- tetragonal Ag2GaBO4 (space group I-4), Sr_Ag center, Wyckoff position 2a at (0, 0, 0), chemical potentials set by the host's decomposition phases: r²SCAN with HSE06 band edges (remark: further charges may be stable) formation energy E_f of the defect with charge +1 for a Fermi level at the top of the valence band 0.42 eV, formation energy E_f of the defect with charge 0 for a Fermi level at the top of the valence band 2.46 eV
- orthorhombic SrAg10Ga2 (space group Fmmm): r²SCAN Re(ε) at 633 nm -19, imaginary relative permittivity (2nk) at 633 nm 11
- hexagonal Ca5Bi3 (space group P6_3/mcm): r²SCAN+rVV10 product of resistivity and electron mean free path along the least favourable axis 474 ×10⁻¹⁶ Ω m², spin polarization P of the electric current 7 %
- cubic Ba4Cu6F19 (space group I23): r²SCAN density 5.15 g/cm³
- tetragonal CH3O7PrS (space group P4_3): r²SCAN+rVV10 (remark: 4f levels left out) energy above the ground-state hull 25 meV/atom, density 3.59 g/cm³
- 4H-SiC (space group P6_3mc), Be_C center, on the 2a site, fractional coordinates 0, 0, 0.19: DD-RSH-CAM (remark: further charges may be stable) spectral width of the emission at T = 300 K (h⁺ capture, initial q = -1) 0.45 eV
- ZnF2(100) [P4_2/mnm]/SiGe(110) [F-43m] heterojunction: r²SCAN+rVV10 with HSE06 band edges VBO (ZnF2 relative to SiGe) -4.73 eV, CBO (ZnF2 relative to SiGe) 0.415 eV
- orthorhombic K2P2S6 (space group Immm): r²SCAN+rVV10 n(K 3p) per atom summed over filled states 6.0, mean energy of the filled potassium 3p states measured from the valence band edge -12.97 eV, n(P 3p) per atom summed over filled states 2.9, n(S 3p) per atom summed over filled states 4.6, mean energy of the filled sulfur 3p states measured from the valence band edge -2.33 eV
- rhombohedral SrPbF6 (space group R-3), [1-100]–[11-20] shear strain: +2.25%: r²SCAN lowest q = 0 optical phonon frequency ν_opt (minus sign if imaginary) 38.17 cm-1, average ε∞ 1.958, long-wavelength index of refraction (isotropic average) 1.399
- rhombohedral Ca4MnF10 (space group R-3m): r²SCAN+U shifted to the HSE06 gap long-wavelength index of refraction 1.48, optical permittivity ε_opt 2.20, refractive index at a wavelength of 589 nm 1.49, long-wavelength birefringence 0.000, birefringence (λ = 589 nm) 0.001, Abbe number Vd 94
- monoclinic RhBiSb (space group P2_1/c): r²SCAN Vzz(Sb) -13.8 ×10²¹ V/m², Sb-site field-gradient asymmetry parameter 0.50, Sb quadrupolar coupling magnitude 181 MHz, highest nuclear quadrupole resonance frequency of antimony 51.9 MHz
- monoclinic Cs3Lu2Sc7Te12 (space group C2/m): r²SCAN+rVV10 calculated energy gap 0.00 eV
- orthorhombic TiP2S6 (space group Fdd2), for T = 600 K: r²SCAN median phonon mean free path for heat conduction 14 nm, κ-weighted median phonon speed 2.1 km/s, τ_median of heat-conducting phonons 6.9 ps
- triclinic C10H12BrNO4 (space group P-1): r²SCAN+rVV10 shifted to the HSE06 gap long-wavelength index of refraction 1.72, optical permittivity ε_opt 2.96, refractive index at a wavelength of 589 nm 1.76, long-wavelength birefringence 0.232, birefringence (λ = 589 nm) 0.277, Abbe number Vd 24
- HfRu(100) [Pm-3m]/SrO(100) [Fm-3m] contact: r²SCAN+rVV10 with HSE06 band edges (remark: this method failed a lab check: a barrier's change between two metals on one substrate) electron injection barrier 1.57 eV, hole injection barrier 3.21 eV
- monoclinic VP2O7 (space group C2/c): r²SCAN+U V/N 12.1 Å^3/atom; vs lab value: volume = 12.21 Å³/atom (diffraction)
- TaNbTe4 (space group P3m1), 2 + 2 superlattice: r²SCAN+D3(BJ)-ATM near-Fermi-level density of states (DOS, window half-width ≈ 0.4 eV) 0.722 states/eV per atom
- orthorhombic Ta5Nb2Mn (space group Pbam): r²SCAN magnitude of the Nb spin magnetic moment with spin-orbit coupling 0.24 Bohr magnetons, magnitude of the Mn spin magnetic moment with spin-orbit coupling 3.11 Bohr magnetons
- orthorhombic BaCuSn2 (space group Cmcm): r²SCAN Fermi-level DOS including spin-orbit effects 0.44 per eV per atom
- monoclinic YGeF7 (space group P2_1/c), for T = 600 K: r²SCAN frequency ω at which the normalized cumulative κL of 100 nm grains reaches 50% 56 cm-1, frequency ω at which the normalized cumulative κL of 100 nm grains reaches 90% 266 cm-1
- monoclinic MgGa2Cl6 (space group C2/c): r²SCAN+rVV10 energy above the ground-state hull 65 meV/atom, cohesive energy (E_coh) 3.27 eV per atom, density 2.75 g/cm³
- beta-Na2U2O7: r²SCAN calculated energy gap 2.02 eV
- trigonal LaCuS2 (space group P3m1), [0001]–[1-100] shear strain: +2.25%: optB88-vdW lowest q = 0 optical phonon frequency ν_opt (minus sign if imaginary) 48.53 cm-1
- Zr4Zn3In (space group P4/mmm): r²SCAN n(Zr 4d) per atom summed over filled states 3.4, centre of gravity of the occupied Zr 4d states with respect to the Fermi energy -1.84 eV, n(Zn 3d) per atom summed over filled states 9.9, centre of gravity of the occupied Zn 3d states with respect to the Fermi energy -7.45 eV, n(In 5s) per atom summed over filled states 1.1, centre of gravity of the occupied In 5s states with respect to the Fermi energy -6.36 eV